compound, symmetry, system, experiment, method, result
α-Ti, P63/mmc, -2.4% biaxial strain in the (0001) plane, unstrained Ti (P63/mmc): plasma energy = 2.52 eV (Drude fit by eye to infrared optical constants), LDA, "average DOS within approximately ±0.2 eV of the Fermi level 1.114 states/eV per atom; average Fermi velocity 2.475 10⁵ m/s; intraband plasma frequency ωp (isotropic average) 3.838 eV; bare in-plane plasma frequency ωp,ab 3.678 eV; unscreened plasma frequency along c 4.138 eV; ρ × λ (directional average) 11.36 10⁻¹⁶ Ω m²"
MoWN2, Pmm2, -, -, LDA, average DOS within approximately ±0.2 eV of the Fermi level 0.509 states/eV per atom; average Fermi velocity 5.599 10⁵ m/s; intraband plasma frequency ωp (isotropic average) 7.078 eV; ρ × λ (directional average) 6.174 10⁻¹⁶ Ω m²
face-centered cubic Hf, -, -, -, LDA, average DOS within approximately ±0.2 eV of the Fermi level 1.381 states/eV per atom; average Fermi velocity 5.038 10⁵ m/s
CaPd2Si2, I4/mmm, -, -, PBEsol, average DOS within approximately ±0.2 eV of the Fermi level 0.514 states/eV per atom; VRH shear modulus G 42.92 GPa; Young's modulus E in the Hill approximation 114.6 GPa; C11 165.6 GPa; C12 67.24 GPa; C13 99.75 GPa